Calculated properties

Formula	Space group	Method	Remark	Result	measured
CsO₂	No. 71	r²SCAN+U	-	max. atomic moment 0.32 μ_B; μ_0M 0.17 T; energy change from FM to the most stable non-FM ordering 2.6 meV per magnetic atom	-
BaUS3	Pnma	DFT-r2SCAN	-	max. atomic moment 1.89 μ_B; μ_0M 0.16 T	-
Sr₂Co₂O₅	No. 121	r²SCAN+U	-	max. atomic moment 2.72 μ_B; μ_0M 0.00 T; energy change from FM to the most stable non-FM ordering -226 meV per magnetic atom	SrCoO2.5 (Ima2): ordered moment 3.12 μB (for Co, give or take 0.13, the larger of two, on the octahedral site, at 10 K, by neutron diffraction, on a powder)
Ba2MoF6	Cmce	r²SCAN+U	the magnetic order is undecided	max. atomic moment 2.22 μ_B; μ_0M 0.28 T; energy change from FM to the most stable non-FM ordering 0.0 meV per magnetic atom	-
calcium ferrite-type NaMn₂O₄	-	r²SCAN+U	-	max. atomic moment 3.31 μ_B; energy change from FM to the most stable non-FM ordering 2 meV per magnetic atom	-
KFeS₂	No. 15	DFT-r2SCAN	-	max. atomic moment 3.24 μ_B; μ_0M 0.00 T; energy change from FM to the most stable non-FM ordering -563 meV per magnetic atom	ordered moment 2.43 μB (for Fe)
Sr₂Mn₂ZnP₂O₂	No. 139	DFT-r2SCAN	-	max. atomic moment 3.72 μ_B; μ_0M 0.00 T; energy change from FM to the most stable non-FM ordering -566 meV per magnetic atom	-
LiCoPdF₆	No. 163	DFT-PBE	-	max. atomic moment 1.23 μ_B; μ_0M 0.00 T; energy change from FM to the most stable non-FM ordering -74 meV per magnetic atom	-
K₂MnPdCl₆	No. 14	r²SCAN+U	-	max. atomic moment 4.53 μ_B; μ_0M 0.33 T	-
ScTc₃C	No. 221	DFT-r2SCAN	-	max. atomic moment 0.51 μ_B; μ_0M 0.39 T; magnitude of the spin polarisation P at the Fermi energy 12 %; energy change from FM to the most stable non-FM ordering 27.9 meV per magnetic atom	-
Na₄Zn₃Ni₉O₁₆	No. 2	DFT-r2SCAN	the magnetic order is undecided	max. atomic moment 1.62 μ_B; μ_0M 0.23 T; energy change from FM to the most stable non-FM ordering -65 meV per magnetic atom	-
Mn₂CoGa	No. 91	DFT-r2SCAN	-	max. atomic moment 3.51 μ_B; μ_0M 0.00 T; magnitude of the spin polarisation P at the Fermi energy 0.0 %; energy change from FM to the most stable non-FM ordering -122 meV per magnetic atom	Mn2CoGa (F-43m): saturation moment per atom 0.525 μB (5 K, magnetometry)
GdAl₄	No. 74	DFT-r2SCAN	-	max. atomic moment 7.16 μ_B; μ_0M 0.00 T; magnitude of the spin polarisation P at the Fermi energy 0.0 %; energy change from FM to the most stable non-FM ordering -34 meV per magnetic atom	-
TlCrSe₂	No. 160	DFT-r2SCAN	-	max. atomic moment 2.98 μ_B; μ_0M 0.37 T; magnitude of the spin polarisation P at the Fermi energy 77 %; energy change from FM to the most stable non-FM ordering 2 meV per magnetic atom	-
ReCo₂Al₃Ge₂	No. 2	DFT-r2SCAN	-	max. atomic moment 0.55 μ_B; μ_0M 0.08 T; magnitude of the spin polarisation P at the Fermi energy 32 %; energy change from FM to the most stable non-FM ordering 8 meV per magnetic atom	-
NiUS₃	No. 62	DFT-r2SCAN	-	max. atomic moment 1.92 μ_B; μ_0M 0.25 T; magnitude of the spin polarisation P at the Fermi energy 72 %; energy change from FM to the most stable non-FM ordering 5 meV per magnetic atom	-
CaCu₂MnO₆	No. 12	r²SCAN+U	-	max. atomic moment 2.66 μ_B; μ_0M 0.00 T; energy change from FM to the most stable non-FM ordering -47 meV per magnetic atom	-
CsNa2FeF6	C2/m	r²SCAN+U	-	max. atomic moment 4.00 μ_B; μ_0M 0.00 T; energy change from FM to the most stable non-FM ordering -18 meV per magnetic atom	-
VAlB₄	No. 191	DFT-r2SCAN	-	max. atomic moment 0.66 μ_B; μ_0M 0.00 T; magnitude of the spin polarisation P at the Fermi energy 0.0 %; energy change from FM to the most stable non-FM ordering -20 meV per magnetic atom	-
V3NiPt2	P4/mmm	DFT-r2SCAN	-	max. atomic moment 1.01 μ_B; μ_0M 0.00 T; magnitude of the spin polarisation P at the Fermi energy 0.0 %; energy change from FM to the most stable non-FM ordering -33 meV per magnetic atom	-
Li₂RhF₇	No. 84	DFT-r2SCAN	-	max. atomic moment 1.01 μ_B; μ_0M 0.00 T; energy change from FM to the most stable non-FM ordering -4 meV per magnetic atom	-
Ba₂Ag₂FeO₂Se₂	No. 139	DFT-r2SCAN	-	max. atomic moment 3.35 μ_B; μ_0M 0.00 T; energy change from FM to the most stable non-FM ordering -119 meV per magnetic atom	-
NaLaEuH6	P3	DFT-r2SCAN	-	max. atomic moment 6.61 μ_B; μ_0M 0.68 T; energy change from FM to the most stable non-FM ordering 3 meV per magnetic atom	-
YTiSi	P4/nmm	DFT-r2SCAN	-	max. atomic moment 0.70 μ_B; μ_0M 0.09 T; magnitude of the spin polarisation P at the Fermi energy 31 %	-
Sc₅OsSb₃	No. 193	DFT-r2SCAN	-	max. atomic moment 0.44 μ_B; μ_0M 0.09 T; magnitude of the spin polarisation P at the Fermi energy 12 %; energy change from FM to the most stable non-FM ordering 9 meV per magnetic atom	-
MnRh2S4	Fd-3m	DFT-r2SCAN	-	max. atomic moment 4.04 μ_B; μ_0M 0.00 T; energy change from FM to the most stable non-FM ordering -66 meV per magnetic atom	-
Fe2BeB2	P4/mbm	DFT-r2SCAN	-	max. atomic moment 1.65 μ_B; μ_0M 0.00 T; magnitude of the spin polarisation P at the Fermi energy 0.0 %; energy change from FM to the most stable non-FM ordering -50.3 meV per magnetic atom	-
Mn₆As₂Se₃	No. 160	r²SCAN+rVV10	-	max. atomic moment 4.37 μ_B; μ_0M 0.00 T; energy change from FM to the most stable non-FM ordering -226 meV per magnetic atom	-
Na₂FeRuO₄	No. 10	r²SCAN+U	the magnetic order is undecided	max. atomic moment 3.97 μ_B; μ_0M 0.00 T; energy change from FM to the most stable non-FM ordering -1 meV per magnetic atom	-
NaLaTc₂O₆	No. 26	DFT-r2SCAN	-	max. atomic moment 1.39 μ_B; μ_0M 0.00 T; energy change from FM to the most stable non-FM ordering -300 meV per magnetic atom	-
Cr₂OBr₂	No. 70	r²SCAN+rVV10	-	max. atomic moment 3.05 μ_B; μ_0M 0.00 T; energy change from FM to the most stable non-FM ordering -62 meV per magnetic atom	-
Y₂Co₃Ge₅	No. 72	DFT-r2SCAN	-	max. atomic moment 0.93 μ_B; μ_0M 0.06 T; magnitude of the spin polarisation P at the Fermi energy 10 %; energy change from FM to the most stable non-FM ordering 7 meV per magnetic atom	-